PH₄I (P4/nmm) by r2SCAN+rVV10 -> principal component of the electric field gradient at the iodine site 1.31 ×10²¹ V/m², η of the EFG at I 0.00, absolute value of the nuclear quadrupole coupling constant of iodine 21.8 MHz, max. NQR freq. (I) 6.53 MHz
Na₆PuO₆ (R-3) by r²SCAN -> energy separation to the next valence band of the same spin 0.81 eV, energy distance to the opposite-spin VBM 1.33 eV
C3H5N5O (P21/c) by r2SCAN+rVV10 -> rigidity modulus 10.7 GPa, E 27.9 GPa, Poisson ratio (ν) 0.30, mass per unit volume 1.68 g/cc, inverse volume compressibility 18.8 GPa, elastic anisotropy index Aᵁ 5.7
Pb2O3 (P21/c) by r²SCAN -> ε_s 26; vs experiment: static permittivity = 15 (powder, 300 K, dielectric measurement)
NiPt2F8 (C2/m) by r2SCAN+U -> energy separation to the next valence band of the same spin 0.01 eV
Hf3N2 (R3m) by r²SCAN -> number of electrons outside the atoms per formula unit 0.16
LiGaSnSe₄ (I-4) by HSE -> calculated E_gap 2.6 eV
C₁₆H₁₂CuN₄O₄ (C2/c) by r2SCAN+rVV10 -> effective density of states at the valence band edge at 300 K 2.9e+20 cm⁻³, energy separation to the next valence band of the same spin 0.42 eV, energy distance to the opposite-spin VBM 0.44 eV
lithium lanthanum tungstate (P-1) by r²SCAN -> m_e* 8.30 mₑ
amorphous Si56Al30P14 oxide by r2SCAN+rVV10 (remark: a learned potential made the glass; this method failed its lab check; its conductivities tend to be low) -> Allen–Feldman κ at 600 K 1.09 W/m-K
Ba₄Pd₃Cu (Pmm2) by r²SCAN -> magnetic moment 0.0 Bohr magnetons per atom
LaPdSbO6 (P312) by r²SCAN -> occupation n_5s per Sb atom 0.7, barycentre of the filled part of the Sb 5s band referenced to the valence band edge E_v -7.60 eV, occupation n_5p per Sb atom 1.0, barycentre of the filled part of the Sb 5p band referenced to the valence band edge E_v -4.50 eV, occupation n_2p per O atom 4.9, barycentre of the filled part of the O 2p band referenced to the valence band edge E_v -2.48 eV